First-principles data

| Compound | Space group | Case | Method | Result | experimental value |
|---|---|---|---|---|---|
| tetragonal MnGa₃ | P4₂/mnm, no. 136 | (100) face | r²SCAN | surface formation energy 1.11 J m-2 | - |
| monoclinic SeS₂ | C2, no. 5 | - | r2SCAN+rVV10 | elastic shear modulus 9.0 GPa; Young modulus 23.1 GPa; ν 0.28; density ρ 3.12 g/cm3; bulk modulus 11.6 GPa; Ranganathan–Ostoja-Starzewski anisotropy index 11 | - |
| tetragonal Ca₂YAg₃ | P4/mmm, no. 123 | - | r²SCAN | R at λ = 450 nm 43 %; R at λ = 550 nm 54 %; R at λ = 633 nm 55 %; R at λ = 650 nm 58 % | - |
| cubic Ba₂LaFeO₆ | Fm-3m, no. 225 | lattice parameters set to Ba₂ScFeO₆ values | PBEsol | maximum site-projected spin moment 2.216 μB | - |
| orthorhombic RuAl₂ | Fddd, no. 70 | - | HSE06 | calculated E_g 0.59 eV | band gap 0.3 eV (polycrystal, 95% dense, Arrhenius fit of resistivity above 500 K) |
| monoclinic Bi₂MgRhO₆ | P2₁/c, no. 14 | - | r²SCAN | C46 0.9 GPa | - |
| tetragonal Zr₂RuPtBi₂ | I-42d, no. 122 | - | r²SCAN | Froehlich coupling parameter of the electron polaron 0.164; binding energy of the electron polaron 4.3 meV; electron polaron mass 0.22 m_e; α_h 0.273; h⁺ polaron binding energy 7.2 meV; mean longitudinal optical phonon energy 26 meV | - |
| rhombohedral CoIr₃Sb₄S₄ | R3, no. 146 | - | HSE06 | lowest ω_opt(Γ) (< 0 if imaginary) 109.2 cm⁻¹ | - |
| monoclinic Ag₂In₂Se₃S | C2, no. 5 | Cr substitutional on In | r2SCAN+rVV10 with HSE06 band edges | unpaired electron count at charge +1 2; unpaired electron count at charge 0 3 | - |
| tetragonal Mg₃AuZn₂ | P4/mmm, no. 123 | - | r²SCAN | position of the reflectivity dip 410 nm; reflectance at the local minimum of the reflection spectrum 79 % | - |
| CsK2NaGe2Si2 | Pnma | - | r²SCAN | density ρ 2.74 g/cm3; atomisation energy per atom 2.78 eV per atom | - |
| tetragonal Ba₄Zr₃TiO₁₂ | P4/mmm, no. 123 | carriers: holes | HSE06 | smallest principal hole effective mass (HSE06) 2.49 m_e; maximum effective mass of holes over all directions with the HSE06 hybrid functional 4.04 m_e; assured hole density-of-states effective mass (HSE06) 4.75 m_e; valence band complexity factor N_v*K* from HSE06 4.4; assured valence-band Fermi surface complexity factor N_v*K* from HSE06 3.2; smallest HSE06 direct gap between the top two valence bands near the band edge 0.00 eV | - |
| monoclinic FePO4 | P21/c | - | r2SCAN+U | average phonon frequency of the Fe atoms 269 cm⁻¹; average phonon frequency of the P atoms 642 cm⁻¹; average phonon frequency of the O atoms 505 cm⁻¹ | - |
| monoclinic PdGeTeS₂ | C2/m, no. 12 | - | HSE06 | calculated smallest valence-to-conduction band separation at the same k-point 1.70 eV; bandgap calculated with spin–orbit coupling (SOC) 1.64 eV; calculated minimum vertical band gap in the presence of SOC 1.64 eV | - |
| La4ON3 | Cmmm | - | r²SCAN | R at λ = 450 nm 19 %; R at λ = 550 nm 16 %; R at λ = 633 nm 13 %; R at λ = 650 nm 12 % | - |
| orthorhombic AgCu₂PS₄ | Pmn2₁, no. 31 | (120) face, CuS termination above Ag, S and 2 S, from the bulk band edges | r²SCAN | CBM depth below vacuum 3.64 eV | - |